Calculations on Ta₆Ga₅ in P6₃/mmc with DFT-r2SCAN yield a nearest neighbours (Ta–Ga) of 2.69 Å.
With DFT-r2SCAN, we obtain for antiferroelectric NaCN in Pmmn a calculated least direct gap slope with log volume of -0.26 eV and a hydrostatic bulk modulus of 24.6 GPa.
Calculations on hole transport in Zn₂TeSe in P-4m2 with r²SCAN with spin–orbit coupling yield a highest power factor over relaxation time (with a coefficient of at least 100 microvolt per K, 300 K) of 5.4 ×10¹⁰ W/(m K² s) and a highest power factor over relaxation time (with a coefficient of at least 100 microvolt per K, 600 K) of 19 ×10¹⁰ W/(m K² s).
With DFT-r2SCAN, we obtain for Ni₈SiB₂ in C2/m a states at the Fermi level per eV per atom of its element (Ni 3d) of 0.61, a states at the Fermi level per eV per atom of its element (Si 3p) of 0.24 and a states at the Fermi level per eV per atom of its element (B 2p) of 0.20.
With DFT-r2SCAN, we obtain for RbC₂N₇O₆ in P-1 a bulk over shear modulus of 1.86, a longitudinal sound speed of 2.83 km/s, a transverse sound speed of 1.58 km/s, a mean sound speed of 1.76 km/s, a Debye temperature of 220 K and a minimum lattice thermal conductivity of 0.58 W/(m K).
Calculations on GdFeGeO₅ in Pbam with r²SCAN+U yield an electrons per atom (filled shells, Ge 4s) of 0.6, a band centre from the valence band top (filled shells, Ge 4s) of -8.22 eV, an electrons per atom (filled shells, Ge 4p) of 0.9, a band centre from the valence band top (filled shells, Ge 4p) of -5.19 eV, an electrons per atom (filled shells, O 2p) of 5.0 and a band centre from the valence band top (filled shells, O 2p) of -3.24 eV.
With DFT-r2SCAN, we obtain for RhInGe in P-62m a reflectance (450 nm) of 50 %, a reflectance (550 nm) of 50 %, a reflectance (633 nm) of 59 % and a reflectance (650 nm) of 62 %.
With HSE06 with spin–orbit coupling, we obtain for electrons in BaCa2PdO5 in Immm a Seebeck coefficient at 900 K (doping 1e+18 per cm³) of -665 μV/K, a Seebeck coefficient at 900 K (doping 1e+19 per cm³) of -470 μV/K, a Seebeck coefficient at 900 K (doping 1e+20 per cm³) of -278 μV/K and a Seebeck coefficient at 900 K (doping 1e+21 per cm³) of -93 μV/K.
With DFT-r2SCAN, we obtain for K₃CmSb₂O₆ in P-3m1 a sizes of spin moments (with spin-orbit coupling, Cm) of 6.19 μB.
Calculations on ScMg₂Pt₉ in P4/mmm with DFT-r2SCAN yield a colour CIELAB (L*) of 82, a colour CIELAB (a*) of -4, a colour CIELAB (b*) of -8 and a colour CIELAB (C*) of 9.
With PET-OMat-S (machine-learned potential), we obtain for Ta₄MnCo in I422 a lowest optical phonon at the zone centre (negative if imaginary) of 72.94 cm⁻¹.
When NdOF (phase not stated) is measured, the refractive index is 1.82 (at 589 nm). Calculations on rhombohedral NdOF in R-3m with DFT-r2SCAN yield an electronic permittivity of 3.37, an ionic permittivity of 9.05, a refractive index of 1.84, a birefringence of 0.074, a reflectance below the gap of 0.087 and an electronic polarisability of 4.73 Å³ per formula unit.
With r²SCAN+U shifted to the HSE06 gap, we obtain for BaSrMnWO₆ in F-43m an onset of direct absorption at 10 per μm of 4.65 eV, a direct absorption at 589 nm of 0.00 per μm and an efficiency of an ideal solar cell 0.5 μm thick by direct absorption of 2.5 %.
Calculations on rhombohedral Sb₂Te₃ (0001) covered by CsCl-type TbZn (111) with r²SCAN+rVV10 yield a shortest distance across of 2.59 Å and an interface dipole of -1.97 eV.
Calculations on a neutral gallium vacancy defect (Vac_Ga) (next to 4 As) in InGa₂N₂As in P3m1 (48-atom cell) with DFT (LDA) yield a calculated gap between filled and empty levels of 0.000 eV.
When BAs (F-43m) is measured, the refractive index is 3.04 (at 908 nm, Fabry-Perot interference). Calculations on c-BAs with r²SCAN shifted to the HSE06 gap yield a refractive index at long wavelengths of 2.91, an electronic permittivity of 8.50, a refractive index at 589 nm of 3.06, an onset of direct absorption at 1 per μm of 4.11 eV, a calculated onset above band gap of 2.28 eV and an onset of direct absorption at 10 per μm of 4.20 eV.
Calculations on TiMn3Co4 in Im-3m with r²SCAN with spin–orbit coupling yield an orbital moments (spins along a, Ti) of -0.013 μB, an orbital moments (spins along a, Mn) of 0.009 μB and an orbital moments (spins along a, Co) of 0.035 μB.
Calculations on spinel HgAl₂S₄ with the RPA on formation and cohesion (on r²SCAN's orbitals) yield a cohesive energy by the RPA of 3.60 eV per atom and a formation energy by the RPA of -1.06 eV per atom.
With r²SCAN with HSE06 band edges, we obtain for phosphorus replacing arsenic (P_As) in FeAs₂ in Pnnm a zero phonon line (electron capture at charge +1) of 0.76 eV, a relaxation energy (electron capture at charge +1) of 0.17 eV, a mean phonon energy (electron capture at charge +1) of 32 meV, a lower bound on the Huang Rhys factor (electron capture at charge +1) of 5.3, a classical barrier to nonradiative capture (electron capture at charge +1) of 0.50 eV and an emission peak if radiative (electron capture at charge +1) of 0.59 eV.
With revPBE+D3, we obtain for lawsonite (CaAl₂Si₂O₇(OH)₂·H₂O) in Cmcm a calculated band gap of 5.43 eV.
With DFT-HSE06, we obtain for an oxygen vacancy defect (Vac_O) in O₀.₆Ga₀.₄ glass (mean over sites) (remark: this method failed its lab check; a learned potential made the glass; often metastable) a transition level above valence band (0/-1) of 4.70 eV, a transition level below conduction band (0/-1) of -0.94 eV, a transition level above valence band (-1/-2) of 3.90 eV, a transition level below conduction band (-1/-2) of -0.15 eV, a transition level above valence band (0/-2) of 4.30 eV and a transition level below conduction band (0/-2) of -0.54 eV.
Calculations on the Li₄BaAs₂(11-20) surface in R-3m (11.1 Å film) with rev-vdW-DF2 yield a calculated band gap of 0.86 eV.
Calculations on Sr₃Te₂S in P-3m1 with r²SCAN with spin–orbit coupling yield a valence spin splitting of 0.00 meV, a valence spin splitting coefficient α of 0.00 eV Å, a conduction spin splitting of 0.00 meV and a conduction spin splitting coefficient α of 0.00 eV Å.
With r²SCAN+rVV10, we obtain for CuPdBr₆ in C2/m a nearest neighbours (Cu–Br) of 2.44 Å and a nearest neighbours (Pd–Br) of 2.48 Å.
Calculations on cubic CaS (100) covered by cubic AlAs (100) with r²SCAN+rVV10 yield a work of separation of 0.947 J/m², a shortest distance across of 2.38 Å and an interface dipole of 1.99 eV.
With r²SCAN+U and HSE06, we obtain for Mg₂TaVO₆ in R3 an elastic constant (C15) of 7.0 GPa.
With DFT-r2SCAN, we obtain for UAu₄Ge₂ in Cmmm (remark: the magnetic order is undecided) a net magnetic moment of 0.00 μB/atom.
With DFT-r2SCAN, we obtain for Cr₂NiIr₉ in P4/mmm a formation energy of -0.15 eV/atom.
With r²SCAN+rVV10, we obtain for cubic FeSi (110) covered by zinc-blende AlSb (110) a work of separation of 2.36 J/m², a shortest distance across of 2.37 Å and an interface dipole of -0.897 eV.
With HSE06 with spin–orbit coupling, we obtain for hole transport in Sr₅CaSe₆ in C2/m a highest power factor over relaxation time (300 K) of 6.2 ×10¹⁰ W/(m K² s), a highest power factor over relaxation time (600 K) of 16 ×10¹⁰ W/(m K² s) and a highest power factor over relaxation time (900 K) of 30 ×10¹⁰ W/(m K² s).
With HSE06+D3(BJ), we obtain for C₆Cl₂N₂S₄ in P2₁/c (at 4 GPa) (remark: doubtful) a hole mass (harmonic mean over directions) of 1.577 m_e.
Calculations on SmNi2P2 in I4/mmm with DFT-r2SCAN yield an interband ε2 (3 eV) of 11 and an interband ε2 (5 eV) of 7.8.